We ran PBEsol, at 300 K with vibrations on cubic Mg5Rh8As3 (Pm-3m) and found that its volume at 300 K with vibrations by PBEsol is 14.30 Å³ per atom.
We ran PBEsol, at 300 K with vibrations on Zr2RuSi2 (C2/m) and found that its volume at 300 K with vibrations by PBEsol is 16.75 Å³ per atom.
We ran PBEsol, at 300 K with vibrations on tetragonal KLaF4 (P4/mmm) and found that its volume at 300 K with vibrations by PBEsol is 17.25 Å³ per atom.
We ran PBEsol, at 300 K with vibrations on tetragonal SmTcPO (P4/nmm) and found that its volume at 300 K with vibrations by PBEsol is 16.22 Å³ per atom.
We ran PBEsol, at 300 K with vibrations on orthorhombic Sc2BN (Cmcm) and found that its volume at 300 K with vibrations by PBEsol is 12.24 Å³ per atom.
As measured, HoAs (Fm-3m) has a volume of 24.00 Å³/atom (diffraction). We ran PBEsol, at 300 K with vibrations on NaCl-type HoAs and found that its volume at 300 K with vibrations by PBEsol is 23.43 Å³ per atom.
We ran PBEsol, at 300 K with vibrations on cubic PaHfMo2 (Fm-3m) and found that its volume at 300 K with vibrations by PBEsol is 18.70 Å³ per atom.
When rhombohedral LaEuHf3N5 (R3m) is calculated with PBEsol, at 300 K with vibrations, the volume at 300 K with vibrations by PBEsol is 13.26 Å³ per atom.